## CuMnSb (C1_b (half-Heusler), F-43m, Z = 4)
Lab-measured results
volume of the unit cell: 227 Å³

## C5H4 (P-1, Z = 8, 143 K, diffraction)
Lab-measured results
volume of the unit cell: 673.9 Å³